Simulation summary

When an AlSn/a-Al2O3 gate stack is calculated with r²SCAN with HSE06 band edges (remark: a learned potential made the glass; doubtful), the barrier height ΦBp is 4.43 eV. We ran revTPSS on Co2FeGa [Cmcm] and found that its formation enthalpy is -0.3 eV/atom. In the lab, Co2FeGa (Fm-3m) shows a formation enthalpy of -103 kJ/mol (at 298 K, by direct synthesis calorimetry).